1. monoclinic Ni5B2 (space group C2/c, No. 15), Zn interstitial: r2SCAN (remark: with one B atom pushed out of its site) voltage for one added Zn atom -1.06 V, volume that one added Zn atom takes up 15.5 Å³
2. orthorhombic ScAsS3 (space group Pnma, No. 62), S antisite on the As site, in the growth that favours it most: r2SCAN+rVV10 with HSE06 band edges formation energy with Fermi level at valence band top (charge +1) 0.53 eV, formation energy with Fermi level at valence band top (charge 0) 1.10 eV, formation energy with Fermi level at valence band top (charge -1) 1.81 eV
3. β-GaS (space group P63/mmc), at 600 K: r2SCAN+rVV10 median speed (heat carriers along the best direction) 2.2 km/s, median lifetime (heat carriers along the best direction) 18 ps
4. SrCoSi6 (space group P4/mmm): PET-OMat-S (machine-learned potential) lowest optical phonon at the zone centre (negative if imaginary) 110.6 cm⁻¹
5. orthorhombic Gd2CuO4 (space group Cmce, No. 64): r2SCAN hole mass (along c) 0.39 m_e, hole mass (along b) 0.41 m_e
6. AlB2-type YSi2: r2SCAN formation energy -0.55 eV/atom
7. orthorhombic SrI2 (space group Pnma, No. 62): r2SCAN+rVV10 bulk modulus 19 GPa
8. Ba4UN4 (space group C2/m): r2SCAN (remark: the magnetic order is undecided) largest atomic moment 0.05 μB, magnetisation 0.02 T, size of the spin polarisation at Fermi level 22 %
9. tetragonal V4Ni5 (space group I4/mmm, No. 139): r2SCAN mean Bader basin volume (V) 10.6 Å³, mean Bader basin volume (Ni) 12.4 Å³
10. orthorhombic ScCoAl (space group Pnma, No. 62): r2SCAN net magnetic moment 0.00 μB/atom
11. NaCrSe2 (space group P-3m1): LDA volume 19.4 Å³/atom; vs lab value: NaCrSe2 (R-3m): volume 20.34 Å³/atom (4 K, diffraction)
12. non-crystalline HfLuSiOxNy (Hf:Lu:Si = 55:40:5, O:N = 50:50): r2SCAN+rVV10 (remark: a learned potential made the glass; this method failed its lab check; its conductivities tend to be low) Allen-Feldman thermal conductivity (100 K) 0.390 W/(m K), Allen-Feldman thermal conductivity (150 K) 0.509 W/(m K), Allen-Feldman thermal conductivity (200 K) 0.601 W/(m K), Allen-Feldman thermal conductivity (250 K) 0.669 W/(m K), Allen-Feldman thermal conductivity (400 K) 0.780 W/(m K), Allen-Feldman thermal conductivity (500 K) 0.815 W/(m K)
13. tetragonal Y2NiZn7 (space group P-4m2, No. 115): r2SCAN plasma frequency 5.55 eV, rms Fermi velocity 6.03 ×10⁵ m/s, resistivity times mean free path 9.96 ×10⁻¹⁶ Ω m², lowest plasma frequency 4.41 eV, highest plasma frequency 6.04 eV, resistivity times mean free path along best axis 8.31 ×10⁻¹⁶ Ω m²
14. orthorhombic Hf4CuGa3 (space group Pmm2, No. 25): r2SCAN reflectance (450 nm) 34 %, reflectance (550 nm) 43 %, reflectance (633 nm) 52 %, reflectance (650 nm) 54 %
15. cubic Zr3Zn2O (space group P4132, No. 213): r2SCAN states at the Fermi level 0.69 per eV per atom
16. apatite-type Sr5V3O12Cl: r2SCAN (remark: without LO-TO splitting) highest zone-center phonon frequency 912 cm-1
17. tetragonal Rb2VCl5F (space group I4mm, No. 107): r2SCAN+U+rVV10 shifted to the HSE06 gap calculated onset above band gap 0.26 eV, onset of direct absorption at 10 per μm 3.33 eV, direct absorption at 589 nm 0.00 per μm, efficiency of an ideal solar cell 0.5 μm thick by direct absorption 4.4 %
18. orthorhombic ordered Cd0.5Zn0.5O (space group Pmn21, No. 31): r2SCAN (remark: without LO-TO splitting) highest zone-center phonon frequency 536 cm-1
19. monoclinic TeO2 (space group C2/c, No. 15), at 600 K: r2SCAN+rVV10 median speed (heat carriers along the worst direction) 1.2 km/s, median lifetime (heat carriers along the worst direction) 4.9 ps
20. orthorhombic CoNiSi (space group Pnma, No. 62): r2SCAN chroma C* 5, lightness L* 77, redness a* -1, yellowness b* 5, least plasma energy over polarisations 1.52 eV, ratio of the second-greatest to the greatest of the three principal plasma energies 0.85
21. tetragonal MgVCo4Ga2 (space group P4/mmm, No. 123): AM05 net magnetic moment 0.06 μB/atom
22. orthorhombic Sr3LaNi2O8 (space group Amm2, No. 38): r2SCAN+U plasma frequency 2.39 eV, rms Fermi velocity 6.41 ×10⁵ m/s, resistivity times mean free path 57.7 ×10⁻¹⁶ Ω m², lowest plasma frequency 0.44 eV, highest plasma frequency 2.95 eV, resistivity times mean free path along best axis 38.0 ×10⁻¹⁶ Ω m²
23. monoclinic TiSi2O6 (space group C2/c, No. 15), (100) facet, O termination above Ti, from the bulk band edges: r2SCAN surface electron affinity 4.51 eV
24. AgCo3Pd2Se8 (space group R3m): r2SCAN resistivity times mean free path along worst axis 26.7 ×10⁻¹⁶ Ω m²